With r2SCAN with HSE06 band edges, we obtain for a substitutional Al impurity at the Si site ($\mathrm{Al_{Si}}$) in γ-Ca$_2$SiO$_4$ (space group #62) (remark: further charges may be stable) a transition level above valence band (0/-1) of 1.87 eV and a transition level below conduction band (0/-1) of 4.06 eV.

Calculations on gamma-Ge$_3$N$_4$ (space group #227) (+2% uniaxial strain along [001], other dimensions held) with Hartree-Fock (remark: without LO-TO splitting) yield a top optical phonon of 955 cm⁻¹. Experiment gives unstrained Ge3N4 (Fd-3m) a highest zone-centre phonon of 854 cm⁻¹ (polycrystal, Raman).

Calculations on ordered PbZr$_{0.5}$Ti$_{0.5}$O$_3$ (space group #99) with r2SCAN (remark: signs depend on the cell's orientation) yield an electrons' part of the Pockels coefficient (r51) of 1.38 pm/V, an electrons' part of the Pockels coefficient (r13) of 1.30 pm/V and an electrons' part of the Pockels coefficient (r33) of -0.06 pm/V.

Calculations on AgTaO3 (space group C2/m) (+1.6% biaxial strain in the (010) plane) with HSE06 yield a computed smallest direct gap of 3.216 eV.

With r2SCAN, we obtain for BeSnAsP (space group Cc) a lattice thermal conductivity in its best direction at 300 K by the Boltzmann equation in r2SCAN of 29.37 W/(m K).

Calculations on the (11$\bar{1}$) face of Y$_2$CoF$_8$ (space group #12) (top layer F, then YF, F and F, from the bulk band edges) with HSE06 yield a surface electron affinity of 2.32 eV.

With r2SCAN, we obtain for TiIrPdZn (space group #119) a mean interband ε2 from 800 to 2500 nm of 25.

With r2SCAN, we obtain for NaPd$_3$Sn$_2$ (space group #183) a states at the Fermi level of 0.51 per eV per atom.